DFT results

- Fe(SeO$_{3}$)F (No. 14), evaluated at temperature T = 300 K: r²SCAN+U lattice thermal conductivity (κ$_{l}$) along [100] 4.3 W/mK, lattice contribution to the b-axis thermal conductivity 3.9 W/mK, c-axis phonon thermal conductivity k$_{ph}$ 5.7 W/mK
- Cd$_{2}$HgO$_{3}$ (No. 166): r²SCAN lowest zone-center optical phonon frequency (negative if imaginary) 66.63 cm-1
- BaYPt$_{2}$P$_{2}$ (No. 164), (11$\bar{2}$0) face, slab thickness = 8.2 Å: GGA-PBEsol surface energy σ 1.24 J m⁻²
- wurtzite AlN (P63mc), C on N's site next to Si on Al's site: r²SCAN complex binding energy (C$_{\mathrm{N}}^{•}$ + Si$_{\mathrm{Al}}^{•}$ → (C$_{\mathrm{N}}$–Si$_{\mathrm{Al}}$)$^{••}$, isolated defects minus complex) -0.12 eV, complex binding energy (C$_{\mathrm{N}}^{×}$ + Si$_{\mathrm{Al}}^{•}$ → (C$_{\mathrm{N}}$–Si$_{\mathrm{Al}}$)$^{•}$, isolated defects minus complex) 0.52 eV, complex binding energy (C$_{\mathrm{N}}$′ + Si$_{\mathrm{Al}}^{•}$ → (C$_{\mathrm{N}}$–Si$_{\mathrm{Al}}$)$^{×}$, isolated defects minus complex) 1.26 eV
- Fr$_{4}$HBr$_{3}$ (No. 65): r²SCAN+rVV10 E(VB) − E(VB−1) 1.78 eV
- LaTlS$_{2}$ (No. 160): HSE computed E$_{g}$ 2.62 eV
- monoclinic HfO2 (P21/c), Al on Hf's site next to Sr on Hf's site: r²SCAN metastable (2−/3−) charge transition level above the VBM 1.30 eV
- Se-doped MoSi$_{2}$(001)/Si(110) interface (Se on Si site), 0.8·10¹⁴ at./cm²: r²SCAN (remark: an idealized interface; this method failed its lab check) change in the conduction-band Schottky barrier with dopant segregation (doped − undoped) -0.04 eV
- MgHgS$_{2}$ (No. 160): r²SCAN position of the strongest Raman peak 149 cm-1, area % of the strongest Raman peak 32, scattering efficiency of the strongest Raman-active phonon 290 ×10⁻⁹ per cm per sr, total Raman efficiency S$_{tot}$ 910 ×10⁻⁹ per cm per sr, orientationally averaged clamped-ion permittivity 5.82
- Ca$_{2}$PdCuSb$_{2}$ (No. 187): r²SCAN shear modulus G 29.1 GPa, Young's modulus 75.1 GPa, Poisson coefficient 0.29, calculated density 5.63 g/cc, bulk modulus −V(∂P/∂V) 53.5 GPa, universal elastic anisotropy (A$_{U}$) 0.52
- Hf$_{2}$Au$_{3}$ (No. 139), (110) face: r²SCAN+rVV10 work function 4.55 eV
- Ta$_{2}$Se$_{3}$(10$\bar{1}$) on top of lutetium oxide (100): r²SCAN+rVV10 with HSE06 band edges (remark: this method failed a lab check: a barrier's change between two metals on one substrate) n-type Schottky barrier height 1.84 eV, p-type Schottky barrier height 3.88 eV
- Ni$_{2}$Pt$_{3}$ (No. 213), double counting: fixed, bands: pbesol, kelvin: 600: PBEsol+DMFT at 600 K with a fixed double counting, paramagnetic band gap of the paramagnetic state from DMFT 0.0 eV, ratio of the DMFT effective mass to the band mass 1.72, DMFT electronic specific heat coefficient per formula unit 58.4 mJ/(mol K²), largest screened local moment along one axis from paramagnetic DMFT 0.41 Bohr magnetons, maximum DMFT instantaneous local moment √⟨m_z²⟩ 1.06 Bohr magnetons
- CaZn$_{2}$As$_{2}$ (No. 164), O replacing As (O$_{\mathrm{As}}$), growth conditions giving the lowest defect formation energy: r²SCAN with HSE06 band edges E$_{form}$ (E$_{F}$ at midgap) 2.04 eV
- HgZn2S3 (Fdd2): r²SCAN effective electron mass in the a direction 0.16 mₑ, electron effective mass along the b axis 0.17 mₑ, conduction-band effective mass along c 0.17 mₑ
- BaLaPd$_{10}$ (No. 47): r²SCAN E$_{f}$ -0.48 eV atom⁻¹
- YNiIO$_{6}$ (No. 149): r²SCAN magnitude of the Ni spin magnetic moment with spin-orbit coupling 1.65 Bohr magnetons
- chalcopyrite zinc silicon arsenide: HSE E$_{f}$ -0.29 eV atom⁻¹; vs measured: formation enthalpy -92.9 kJ/mol
- La$_{5}$CoIn (No. 123): r²SCAN (remark: With all its spins parallel, the crystal lies 7.4 meV per spin above this order in r2SCAN, which is far less than in the model. So its spins don't follow the model, and none of these values can be relied on) average Co spin magnetic moment within the atomic sphere 1.26 Bohr magnetons
- beta-O (R-3m), at 0.5 GPa: rev-vdW-DF2 largest local magnetic moment (spin contribution) 0.813 Bohr magnetons
- Mg$_{2}$Ge$_{3}$O$_{8}$ (No. 186), temperature: 300: Boltzmann equation in r²SCAN average lattice thermal conductivity at 300 K (r2SCAN) 13.44 W/mK, r2SCAN BTE phonon thermal conductivity κ$_{ph}$ in the direction of poorest heat conduction at 300 K 9.37 W/mK, ratio of largest to smallest principal lattice thermal conductivity at 300 K from the phonon Boltzmann equation at the r²SCAN level 1.65, mean phonon Γ/ω at 300 K (r2SCAN BTE) 1.32 %, Wigner coherence term as a fraction of the total lattice thermal conductivity at 300 K (r2SCAN, Boltzmann transport) 4.15 %
- YB$_{6}$ (yttrium hexaboride) (No. 221): vdW-DF3-opt2 bulk modulus B 175 GPa; vs measured: bulk modulus 165.9 GPa (cubic CaB6-type, 300 K, synchrotron X-ray diffraction in diamond anvil cell)
- Mg$_{2}$PdPt (No. 139): r²SCAN density of states at the Fermi level 0.23 per eV per atom
- Ba$_{2}$GeAs$_{2}$ (No. 14): HSE06+SOC undoped electrical conductivity over relaxation time at 600 K 0.0012 ×10¹⁸ per Ω m s, undoped electrical conductivity over relaxation time at 900 K 0.039 ×10¹⁸ per Ω m s
- LiBaScSe3 (Cmcm): r²SCAN shifted to the HSE06 gap computed absorption onset relative to the band gap 0.58 eV, E$_{onset}$ (direct absorption, α = 10/μm) 3.20 eV, absorption coefficient at 589 nm from direct transitions 0.00 per μm, theoretical maximum power conversion efficiency of a 0.5 μm thick solar cell from direct absorption 9.5 %
- LaNi$_{2}$RhGa$_{4}$ (No. 166): r²SCAN La 5d electron count per atom (filled states) 2.1, lanthanum 5d band centre (filled states only, Fermi level at zero) -2.00 eV, La 4f electron count per atom (filled states) 0.2, lanthanum 4f band centre (filled states only, Fermi level at zero) -1.16 eV, Ni 3d electron count per atom (filled states) 8.9, nickel 3d band centre (filled states only, Fermi level at zero) -1.97 eV
- K$_{2}$CrO$_{3}$ (No. 15): HSE computed minimum vertical gap between the valence and conduction bands 3.53 eV
- CuCmOTe (No. 129): r²SCAN E$_{f}$ -1.91 eV atom⁻¹
- NaPuSn$_{2}$Cl$_{8}$ (No. 2): r²SCAN+rVV10 volume per atom 28.5 Å^3/atom
- YCuSnS3 (P21/m), holes: r²SCAN+SOC highest power factor normalised by the relaxation time at 300 K 9.0 ×10¹⁰ W/(m K² s), highest power factor normalised by the relaxation time at 600 K 23 ×10¹⁰ W/(m K² s), highest power factor normalised by the relaxation time at 900 K 35 ×10¹⁰ W/(m K² s)
- Si$_{2}$Te$_{3}$S (No. 8): r²SCAN and r²SCAN+rVV10 (remark: signs depend on the cell's orientation) electrooptic constant r$_{11}$ 1.77 pm/V, electrooptic constant r$_{33}$ -1.57 pm/V, electrooptic constant r$_{31}$ 0.97 pm/V, electrooptic constant r$_{42}$ -0.85 pm/V, electrooptic constant r$_{23}$ -0.62 pm/V, electrooptic constant r$_{13}$ -0.39 pm/V
- Lu$_{3}$TaO$_{7}$ (No. 20), using the La$_{3}$TaO$_{7}$ cell parameters: r²SCAN lowest zone-center optical phonon frequency (negative if imaginary) -84.61 cm-1